Calculated properties

| Compound | Space group | System | experiment | Method | Remark | Result |
|---|---|---|---|---|---|---|
| alpha-Mg₃Sb₂ | - | -1.5% biaxial strain in the (0001) plane | Mg3Sb2 (P-3m1): thermal conductivity 1.4 W/(m K) (300 K, lattice part, p-type, approximate); unstrained Mg3Sb2 (P-3m1): thermal conductivity 1.4 W/(m K) (300 K), thermal conductivity 1.55 W/(m K) (single crystal, in the basal plane, steady state below 300 K) | DFT (PBEsol) | - | lowest q = 0 optical phonon frequency ν_opt (minus sign if imaginary) 77.79 cm^-1; Tr(κL)/3 at 300 K 1.492 W/mK; κL (⊥ c, 300 K) 1.588 W/mK; c-axis component of the lattice thermal conductivity tensor at 300 K 1.298 W/mK; isotropic average of the lattice thermal conductivity tensor at 300 K in the absence of isotopic disorder 1.496 W/mK |
| Li2ZnGe | F-43m | (110) surface, 6.5 Å film | - | DFT-LDA | - | electronic density of states near the Fermi level (within about 0.2 eV) 0.343 states/eV per atom |
| FeMnO₂ | #12 | - | - | r²SCAN+U | - | maximum on-site magnetic moment 4.23 μB; energy of the lowest non-ferromagnetic order relative to the ferromagnetic state -69.3 meV per magnetic atom |
| LuLaSe₃ | #63 | - | - | r²SCANh | - | theoretical smallest direct gap 1.81 eV; D_calc 6.84 g/cm3; energy above the convex hull of competing phases -6 meV/atom |
| Cs2NiP2 | Cmcm | - | - | DFT (PBE) | - | volume 31.0 Å³/atom |
| InP | - | -0.75% biaxial strain in the (001) plane | unstrained InP (zinc blende, F-43m): band gap 1.34 eV (300 K) | GW (G0W0@LDA) | - | theoretical minimum direct band gap 1.258 eV |
| Ta₆Ni₂C₃S₆ | #12 | - | - | r²SCAN+rVV10 | - | enthalpy of formation -0.94 eV/atom |
| Ga₃Co₅ | #71 | double counting: fixed, kelvin: 600 | - | PBEsol+DMFT at 600 K with a fixed double counting | - | magnetic-ion contribution to the states at the poorer edge of the DMFT gap (0 if there is no gap or a wide band sets it) 0.0 % |
| Ni₂CoFe(110) slab | #47 | 6.0 Å film | - | r2SCAN meta-GGA | doubtful: it includes the strain energy of another functional's geometry | γ_surf 2.26 J/m^2 |
| ordered Ge₀.₇₅Si₀.₂₅O₂ | #10 | neutral v_Si, 48-atom cell | - | DFT (PBE) | doubtful: the moment doesn't fit the electron count, so bands are partly filled on this k-mesh | total spin moment per cell 3.884 μB; max. atomic spin moment ms 0.318 μB |
| NiFe₃As₄ | #26 | - | - | r2SCAN meta-GGA | - | magnetization M 0.00 μB per atom |
| CaCu5-type Cu₅Sr(0001) slab | #191 | - | - | r2SCAN meta-GGA | - | γ_surf 1.26 J/m^2 |
| CaTl3 | Pm-3m | - | - | r2SCAN meta-GGA | - | hyperbolic window width ΔE 0.00 eV; chroma C* 3; perceptual lightness L* 94; CIE a* 0.00; b* (yellowness/blueness) 3; minimum plasma frequency over polarization directions 7.33 eV |
| cubic ZrO₂ | #225 | - | band gap 5.8 eV (cubic fluorite, indirect) | DD-r²SCANH with spin-orbit coupling | - | theoretical band gap 5.58 eV |
| vacancy-ordered double perovskite PtCs₂Cl₆ | #225 | - | - | DFT (PBEsol) | - | lowest q = 0 optical phonon frequency ν_opt (minus sign if imaginary) 50.05 cm^-1; Tr(κL)/3 at 300 K 0.510 W/mK; isotropic average of the lattice thermal conductivity tensor at 300 K in the absence of isotopic disorder 0.507 W/mK |
| Bi₂AgRbSe₄ | #166 | - | - | an optimally tuned hybrid (PBE-based) | - | optimally tuned short-range exact-exchange fraction 24.0 %; second central moment of the Wannier function used in the tuning procedure 3.88 Å² |
| 2H-CuInO2 | P63/mmc | - | - | r2SCAN meta-GGA | - | enthalpy of formation -1.33 eV/atom |
| Na4Bi2Te | C2/m | - | - | r²SCAN+rVV10 | - | magnetization M 0.00 μB per atom |
| HfO₂ | #31 | - | HfO2 (phase not stated): cohesive energy 7.815 eV per atom (heats of formation); HfO2 (tetragonal, P42/nmc): density 10 g/cm³ | r2SCAN meta-GGA | - | D_calc 10.50 g/cm3; energy above the convex hull of competing phases 42 meV/atom; cohesive energy Ec 7.81 eV/atom |
| Nb₃Ga₃Si₂O₁₃ | #189 | - | - | HSE06 hybrid DFT | - | theoretical band gap 2.14 eV |
| TaZrS₃ | #162 | - | - | DFT (PBE) | - | maximum on-site magnetic moment 0.24 μB; magnetisation μ0M 0.00 T; magnitude of the spin polarisation of the Fermi-level density of states 0.0 %; energy of the lowest non-ferromagnetic order relative to the ferromagnetic state 0.0 meV per magnetic atom |
| Zn₃Mg₃SSe₅ | #156 | on the lattice of Cd3Zn3SSe5 | - | LAK | - | theoretical minimum direct band gap 2.587 eV |
| NaLiAl2Te4 | I-4 | carriers: holes | - | PBEsol, with the gap widened to HSE06's | - | optical dielectric constant ε∞ with the gap opened to match HSE06 5.3; static dielectric constant with the band gap corrected to the HSE06 value 7.7 |
| ordered Hf₀.₅Ti₀.₅O | #174 | - | - | r2SCAN meta-GGA | - | magnetization M 0.00 μB per atom |